Values from experiment

[measured] NiS (R3m, hexagonal axes, Z = 9, diffraction): unit cell volume = 244.8 Å³, or 13.60 Å³ per atom
[measured] W (Pm-3n, 8 atoms per cell, diffraction): unit cell volume = 131.3 Å³, or 16.42 Å³ per atom